Calculated properties

Q: What does r2SCAN give for tetragonal In2PtNiBa in P4/nmm, No. 129?
A: The states at the Fermi level per eV per atom of its element (Ba 5d) is 0.45, the states at the Fermi level per eV per atom of its element (Ni 3d) is 0.68, the states at the Fermi level per eV per atom of its element (Pt 5d) is 0.27, the states at the Fermi level per eV per atom of its element (In 5s) is 0.086 and the states at the Fermi level per eV per atom of its element (In 5p) is 0.54.

Task: estimate the r²SCAN+U result for monoclinic NbCo2Sr3O9 in C2, No. 5.
Answer: electron effective mass 1.00 electron masses

Q: What does r²SCAN+rVV10 give for a PbI2/ZrS2 van der Waals heterostructure?
A: The binding energy is 10.46 meV/Å², the spacing is 3.525 Å and the interface dipole is -0.085 eV.

Task: estimate the r2SCAN result for trigonal PtMnPbO6 in P-31c, No. 163.
Answer: electrons per atom (filled shells, Pb 6s) 1.1, band centre from the valence band top (filled shells, Pb 6s) -7.59 eV, electrons per atom (filled shells, Pb 6p) 0.8, band centre from the valence band top (filled shells, Pb 6p) -4.82 eV, electrons per atom (filled shells, Mn 3d) 4.8 and band centre from the valence band top (filled shells, Mn 3d) -3.72 eV

Task: estimate the r²SCAN+rVV10 result for Cs2HgI2F2 in I4/mmm.
Answer: volume 31.5 Å³ per atom

Q: What does PBEsol give for a neutral scandium-site vacancy (VSc) (next to 3 Ag, 1 Cu, 4 Pt and 6 Sc) in rhombohedral CuAgPt2Sc4 in R-3m, No. 166 (pure-element reservoirs, 32-atom supercell)?
A: The formation energy is 2.28 eV.

Q: What does HSE06 give for a (110) slab of monoclinic NbCuO3 in C2/m, No. 12 (O-terminated, with O and Cu beneath, from the bulk band edges)?
A: The surface ionization energy is 6.59 eV.

Task: estimate the r2SCAN result for fcc Ni.
Answer: density 9.27 g/cm³, energy above competing phases 0 meV/atom, cohesive energy 4.65 eV/atom and states at Fermi level 1.18 per eV per atom
In the lab, Ni (Fm-3m) shows a density of 8.9 g/cm³ (fcc, 298 K) and a cohesive energy of 430.1 kJ/mol, or 4.458 eV per atom (enthalpy of atomisation).

Q: What does r²SCAN+rVV10 give for PdTe2(0001) on a MgBe2N2(10-11) substrate?
A: The shortest distance across is 2.89 Å and the interface dipole is 0.778 eV.

Q: What does HSE06 with spin–orbit coupling give for orthorhombic Li2KAs in Pmmn, No. 59?
A: The undoped conductivity over relaxation time (900 K) is 0.0013 ×10¹⁸ per Ω m s.

Task: estimate the HSE06 with spin–orbit coupling result for ScSb3S6 in P21/m.
Answer: undoped conductivity over relaxation time (900 K) 0.0014 ×10¹⁸ per Ω m s

Q: What does PET-MAD-S 1.6 (machine-learned potential) give for tetragonal SrH4N2 in I4_1/amd, No. 141?
A: The volume is 11.6 Å³ per atom.
In experiments on SrH4N2 (I41/amd), the volume is 11.58 Å³/atom (diffraction).

Q: What does HSE06 give for chlorine incorporated on the selenium sublattice (ClSe) in monoclinic AsSe2 in C2, No. 5 (multiplicity 4, Wyckoff letter c, fractional position 0.17, 0.79, 0.85)?
A: The transition level above valence band (+1/0) is 1.13 eV, the transition level below conduction band (+1/0) is 0.64 eV, the transition level above valence band (0/-1) is 1.54 eV and the transition level below conduction band (0/-1) is 0.22 eV.

Q: What does r²SCAN+rVV10 give for orthorhombic HgO2 in Pbca, No. 61?
A: The energy above hull is 302 meV/atom, the cohesive energy is 2.17 eV/atom, the density is 8.86 g/cm³ and the formation energy with spin-orbit coupling is -0.014 eV/atom.

Q: What does r2SCAN give for monoclinic Ir3Ru3V2 in Pm, No. 6?
A: The shear modulus is 175 GPa, the Young's modulus is 444 GPa, the Poisson ratio is 0.27, the density is 15 g/cm³, the hydrostatic bulk modulus is 321 GPa and the universal anisotropy index is 0.07.

Q: What does r2SCAN give for a (10-10) slab of trigonal BiF3 (F-terminated, with BiF, F, F and BiF beneath)?
A: The surface energy is 0.52 J/m².

Task: estimate the r²SCAN+rVV10 result for Ba2GaSb2 in C2/m.
Answer: field gradient Vzz (Ga) 2.58 ×10²¹ V/m², field gradient's asymmetry (Ga) 0.37, quadrupole coupling size (Ga) 10.7 MHz and highest NQR line (Ga) 5.46 MHz

Q: What does r2SCAN give for rhombohedral Al2Au2Ni3 in R-3m, No. 166?
A: The nearest neighbours (Ni–Al) is 2.37 Å and the nearest neighbours (Ni–Au) is 2.60 Å.

Task: estimate the r2SCAN result for Heusler InAg2Sm.
Answer: mean Bader basin volume (Sm) 18.6 Å³, mean Bader basin volume (Ag) 22.5 Å³ and mean Bader basin volume (In) 23.1 Å³

Q: What does r²SCAN+rVV10 give for amorphous Hf47Al25Zr16Ta12 oxide (remark: a learned potential made the glass)?
A: The density is 7.457 g/cm³, the Young's modulus is 144.209 GPa, the mean coordination of the cations is 5.965, the mean bond length is 2.042 Å and the formation energy is -3.504 eV/atom.

Task: estimate the r2SCAN result for monoclinic Hf4Sc3N8 in C2/m, No. 12.
Answer: plasma energy in r2SCAN 3.91 eV, resistivity at 300 K of a square wire 8 nm wide in r2SCAN 38.1 μΩ cm, phonon-limited resistivity at 77 K by Ziman's formula in r2SCAN 1.74 μΩ cm, Drude lifetime of the electrons at 300 K 14.8 fs, rise of the phonon-limited resistivity with temperature at 300 K in r2SCAN 0.475 % per K and ratio of the highest to the lowest resistivity by direction in r2SCAN 1.05

Q: What does r²SCAN+rVV10 give for Cs2K2CdAs2 in R-3m?
A: The volume is 42.5 Å³ per atom.

Q: What does r2SCAN give for rhombohedral DyLiSe2 in R-3m, No. 166?
A: The distance to the next valence band is 0.02 eV.

Q: What does PBEsol give for trigonal RhMgF6 in P-3, No. 147 (remark: doubtful)?
A: The volume is 12.4 Å³ per atom.